At the HSE06 level, Au<sub>8</sub>Fe<sub>3</sub> (C2/m) (spins ferromagnetic) shows a magnetic moment per atom of 0.99 Bohr magnetons per atom.
At the r²SCAN level, Cu<sub>3</sub>Sr<sub>2</sub>Si (Pmm2) shows a formation energy per atom of -0.17 eV/atom.
According to r2SCAN+rVV10, C<sub>4</sub>H<sub>6</sub>FN<sub>3</sub>Zn (I-42d) has a Zn-projected mean phonon frequency of 187 cm⁻¹, a C-projected mean phonon frequency of 851 cm⁻¹, a N-projected mean phonon frequency of 750 cm⁻¹, a H-projected mean phonon frequency of 1629 cm⁻¹ and a F-projected mean phonon frequency of 257 cm⁻¹.
According to r²SCAN, OsSrO<sub>3</sub> (Pnma) has a G-modulus of 73.8 GPa, a tensile modulus of 197 GPa, a Poisson ratio of 0.34, a ρ<sub>calc</sub> of 8.78 g/cm3, a bulk modulus −V(∂P/∂V) of 199 GPa and a universal anisotropic index of 0.53.
At the r2SCAN+U level, alpha-MnTe (P6<sub>3</sub>/mmc) shows a compression modulus of 54 GPa. In the lab, it shows a bulk modulus of 54 GPa.
According to r²SCAN, the neutral V_{Ba} defect in BaHo₂PdO₅ (P4/mbm, tetragonal) (Ba-rich) has a formation energy of 7.74 eV.
At the r2SCAN+rVV10 level, amorphous Sb32Se63S5 (remark: a learned potential made the glass) shows a density d of 5.06 g/cm3.
At the r²SCAN level, Os<sub>2</sub>Na<sub>3</sub>Sb<sub>5</sub> (R-3m) shows a volume per atom of 25.3 Å^3/atom.
According to SCAN+rVV10, Pd<sub>Ag</sub> (next to 9 Ag and 3 Al) in Al<sub>2</sub>Cu<sub>3</sub>Ag<sub>2</sub> (P3m1) (25% Pd) has a density of states within about 0.4 eV of the Fermi energy of 0.265 states/eV per atom.
According to HSE06+D3(BJ), 3R-GaSe has a computed band gap of 1.85 eV. In the lab, it shows a band gap of 2.1 eV (Photoluminescence).
According to dielectric-dependent PBE0, amorphous Al0.8Dy0.2O1.5 on Ge (remark: a learned potential made the glass; this method failed its lab check; 4f levels left out) has a computed electronic band gap of the insulating layer of 6.823 eV.
According to r2SCAN+rVV10 with HSE06 band edges, V<sub>Zn</sub> in Zn<sub>2</sub>CdMgTe<sub>4</sub> (I-42m) (remark: further charges may be stable) has a (2+/0) transition level above the valence band of 0.05 eV, a (2+/0) transition level below the conduction band of 2.19 eV, a (−/2−) double acceptor level above the valence band of 0.86 eV and a (−/2−) double acceptor level below the conduction band of 1.38 eV.
According to r2SCAN+rVV10, Rb₃LiNp₃Se₈ (R-3m) has an electric field gradient (EFG) V<sub>zz</sub> at rubidium nuclei of -4.61 ×10²¹ V/m², a Rb-site field-gradient asymmetry parameter of 0.61, a Rb NQCC (absolute value) of 14.9 MHz, a frequency of the uppermost Rb NQR line of 7.90 MHz, an electric field gradient (EFG) V<sub>zz</sub> at lithium nuclei of 0.026 ×10²¹ V/m² and a Li-site field-gradient asymmetry parameter of 0.01.
At the r²SCAN level, Al<sub>2</sub>O<sub>3</sub> (C2/c) shows a magnetic moment per atom of 0.00 Bohr magnetons per atom.
At the r²SCAN level, a neutral O vacancy in Bi12GeO20 (I23) (site 24f at 0.01 0.37 0.25, O-rich) shows an energy of formation with atoms fixed at their unrelaxed positions of 3.61 eV and a change in net magnetic moment of 0.0 μ_B.
At the r²SCAN level, ZnAgSrGe<sub>2</sub> (I-4m2) (remark: metallic, and in good metals electrons carry most of the heat) shows a B/G ratio of 1.71, a speed of longitudinal sound waves of 4.27 km/s, a transverse elastic wave velocity v<sub>t</sub> of 2.44 km/s, a Debye velocity of 2.71 km/s, a θ<sub>D</sub> of 294 K and a theoretical minimum κ<sub>L</sub> of 0.67 W/m·K.
At the r²SCAN level, SnGe<sub>3</sub>O<sub>8</sub> (Immm) shows a ρ<sub>calc</sub> of 6.42 g/cm3, an energy relative to competing phases of 42 meV/atom and an atomization energy per atom of 4.92 eV/atom.
According to r2SCAN with HSE06 band edges, N<sub>O</sub> in Sc<sub>4</sub>Ba<sub>3</sub>O<sub>9</sub> (R-3m) (site 18h at 0.16 0.84 0.78) has a no. of unpaired electrons for defect charge +2 of 1, a no. of unpaired electrons for defect charge +1 of 0.00 and a no. of unpaired electrons for defect charge -1 of 0.00.
According to TASK, Zn<sub>2</sub>Cd<sub>2</sub>SSe<sub>3</sub> (P3m1) has an electron effective mass m* of 0.17 mₑ.
According to r²SCAN, Ga<sub>2</sub>ZnRh<sub>5</sub>Y<sub>2</sub> (P4/mbm) has a distance between the nearest rhodium and gallium atoms of 2.46 angstrom, a distance between the nearest rhodium and zinc atoms of 2.70 angstrom and a distance between the nearest yttrium and gallium atoms of 2.76 angstrom.
At the r²SCAN level, NiPt5 (C2/m) shows a stiffness coefficient c<sub>46</sub> of 17.6 GPa.
According to r²SCAN, Hf2Fe (Fd-3m) has a compression modulus of 122 GPa.
At the r²SCAN level, Ag<sub>8</sub>Cu<sub>4</sub>La (I4/mmm) shows an unscreened free-carrier plasma energy ħω_p of 4.43 eV, a lowest bare plasma energy over all polarisations of 3.58 eV, a lowest-energy plasmon of 7.87 eV, a plasmonic FOM (−Re ε/Im ε) at 633 nm of 1.4, a total solar absorptance of an opaque surface of 26 % and a daylight transmission at 10 nm thickness of 39 %.
At the r2SCAN with HSE06 band edges level, S<sub>O</sub> in WLi<sub>4</sub>O<sub>5</sub> (P-1) (site 2i at 0.17 0.81 0.57) (remark: further charges may be stable) shows a (4+/0) transition level above the valence band of 2.08 eV and a (4+/0) transition level below the conduction band of 2.98 eV.